Crystal  Space group  System  Method  Remark  Result  lab value
HfNb₃P₄  Pm3̄m  -  r2SCAN-L  doubtful  density of states N(E) averaged over approximately EF ± 0.2 eV 0.794 states/eV per atom  -
NiMoF₆  R3̄  +2.4% [0001] uniaxial strain, lateral dimensions fixed  evGW@r2SCAN  -  calculated electronic band gap 4.5 eV  -
Pt5AlP  P4/mmm  (101) surface, ending in Pt over Pt and AlP and, on the other side, ending in Pt over Pt and Pt  DFT-r2SCAN  -  average surface energy of the two slab faces 1.88 J/m2; isotropic part of the mean tensile surface stress 1.6 N/m  -
B₅₅H₄₅ glass (mass density 1.864 g cm⁻³)  -  -  r2SCAN+rVV10  a learned potential made the glass  E-modulus 162.662 GPa; CN_avg 6.302; avg. bond length 1.755 Å; formation energy per atom 0.104 eV per atom; p 20.832 GPa  -
C₁₈H₂₀Au₂N₈  P1̄  -  r2SCAN+rVV10  -  me* at 8° from the (100) plane normal 2.0 m₀; electron effective mass at 6° from the b axis 4.7 m₀  -
dimanganese diphosphate (Mn₂P₂O₇)  P2₁/c  -  r2SCAN+U  -  magnetic moment 0.0 μB per atom  -
Ba₃SrPu₂O₉  C2/m  -  DFT-HSE06  -  calculated electronic band gap 2.6 eV  -
Zr₃P (0 0 1) surface  P4₂/n  top layer P (out of ZrP), then Zr (out of ZrP), Zr, Zr, Zr, Zr and ZrP  DFT-r2SCAN  -  surface energy per unit area 1.9 J/m2  -
CaMoO3  P21/c  -  DFT-r2SCAN  -  antiferromagnetic-to-paramagnetic transition temperature 323 K; mean-field ordering temperature 399 K; Curie–Weiss θ -183 K; bandwidth of spin-wave excitations 164 meV; speed of the fastest magnons 46 km s⁻¹  -
wurtzite GaN  P63mc  Al on Ga's site next to In on Ga's site  DFT-HSE06  -  Eb ((Al_Ga-In_Ga) (q = 0) formed from Al_Ga (q = 0) + In_Ga (q = 0), energy released on pairing) 0.03 eV  -
ternary skutterudite Rh₂Ge₃Se₃  -  I at the Se position, 18f lattice site located at 0.02, 0.19, 0.33  DD-RSH-CAM  further charges may be stable  (+1/0) donor level above the valence band 0.84 eV; (+1/0) donor level below the conduction band 0.04 eV  -
LiIrTl2H6  P-3m1  -  DFT-r2SCAN  -  H 1s PDOS per atom integrated over occupied states 1.2; band center ε_1s − E_VBM of occupied H states -3.20 eV  -
C₁₁H₁₂N₄O  C2/c  -  r2SCAN+rVV10  -  electron effective mass along b 2.4 m₀; me* at 20° from the (100) plane normal 15 m₀; electron effective mass me* at 20° from c 43 m₀  -
Y₂Ni₃PtGa₂  P3m1  -  DFT-r2SCAN  -  Im ε_inter at ħω = 0.5 eV 91; Im ε_inter at ħω = 0.75 eV 39; Im ε_inter at ħω = 1 eV 19; Im ε_inter at ħω = 1.25 eV 17; Im ε_inter at ħω = 1.5 eV 17; Im ε_inter at ħω = 2 eV 13  -
L12 TiIr₃  -  10 GPa  DFT-HSE06  -  V/N 14 Å³/atom  TiIr3 (Pm-3m) at ambient pressure: volume 14.21 Å³/atom (diffraction)
K₂BaPbF₈  P2/m  -  DFT-r2SCAN  -  m*_DOS (electrons) 1.6 m₀; conduction band effective density of states Nc at 300 K 5.1e+19 cm⁻³; splitting between the lowest and second-lowest conduction bands 4.48 eV; hole effective mass 6.8 m₀; valence band DOS mass 15 m₀; effective DOS Nv (T = 300 K) 1.4e+21 cm⁻³  -
MnNi₂Zn  Fm3̄m  -  DFT-r2SCAN  -  cell parameter a 5.751 Å  -
Ga₂SnGeS₆  Fdd2  -  r2SCAN+rVV10  -  Ga 4s PDOS per atom integrated over occupied states 0.9; band center ε_4s − E_VBM of occupied Ga states -7.70 eV; Ga 4p PDOS per atom integrated over occupied states 1.7; Sn 5s PDOS per atom integrated over occupied states 1.9; band center ε_5s − E_VBM of occupied Sn states -5.09 eV; Sn 5p PDOS per atom integrated over occupied states 1.4  -
Ni₂Mo₃O₈  P6₃mc  -  HSE06+D3  D3 may have made this false  ΔHf -1.8 eV per atom  -
Ti₃In  I4/mmm  -  DFT-r2SCAN  -  CIELAB lightness L* 79; color coordinate a* 1; colour coordinate b* 2; CIELAB chroma C* 2  -
MgO2  Pa-3  N on O's site, in equilibrium with the phases into which the crystal would decompose  r2SCAN with HSE06 band edges  -  midgap formation energy 3.99 eV  -
HgZnS₂  Pmn2₁  electron carriers  r2SCAN + SOC  -  Seebeck coefficient (1e+18 cm⁻³ doping, 600 K) -318 uV/K; Seebeck coefficient (1e+19 cm⁻³ doping, 600 K) -144 uV/K; Seebeck coefficient (1e+20 cm⁻³ doping, 600 K) -48 uV/K  -
KTlO₂  R3̄m  interstitial H atom, in the growth environment that most promotes this defect  r2SCAN with HSE06 band edges  -  E_f(q = +1, EF = E_VBM) -0.88 eV; E_f(q = 0, EF = E_VBM) 1.17 eV  -
tetragonal titanium trialuminide (112)/cubic lanthanum hafnate (110) stack  -  -  r2SCAN+rVV10  -  minimum atom–atom distance between film and substrate 1.81 Å; interface dipole potential 1.41 eV  -